DFT results

formula, symmetry, system, method, estimated position of the lowest-energy 4f–5d absorption of trivalent cerium [eV]
LiLaAlPN4, I-4, -, "PBEsol ΔSCF, scaled to measurement", 2.60
Sr3Al2Hf2SiO12, I41/acd, site: Sr2, "PBEsol ΔSCF, scaled to measurement", 2.85